zinc tin fluoride (Zn2SnF6) [P-31m]; DFT-HSE06; computed min. direct gap 4.93 eV; computed fundamental gap including spin–orbit effects 4.45 eV; computed lowest direct bandgap including spin-orbit interaction 4.90 eV
SrFeTe2O6 [C2/c]; DFT-HSE06; computed min. direct gap 2.75 eV; computed fundamental gap including spin–orbit effects 2.73 eV
sodium cerium beryllium hydride (NaCeBe2H8) [R-3]; DFT-HSE06; computed min. direct gap 3.42 eV
potassium lithium tantalum oxide (K2LiTaO4) [I-4]; DFT-HSE06; computed min. direct gap 5.93 eV; computed fundamental gap including spin–orbit effects 5.92 eV; computed lowest direct bandgap including spin-orbit interaction 5.92 eV
LaOBr [P4/nmm]; r²SCAN0; computed min. direct gap 6.38 eV [experimental value: band gap = 5.35 eV (powder, diffuse reflectance)]
Y3CuSiS7 [P63]; HSE06+D3; computed min. direct gap 2.89 eV; ρ 4.24 g/cm^3; energy relative to competing phases -45 meV/atom [experimental value: density = 4.069 g/cm³ (hexagonal, X-ray density)]
Ca3Te2Se [Immm]; r²SCAN+rVV10; computed min. direct gap 2.52 eV; computed fundamental gap including spin–orbit effects 1.69 eV
ZrOSe [P2_13]; DFT-HSE06; computed min. direct gap 3.60 eV; computed fundamental gap including spin–orbit effects 2.78 eV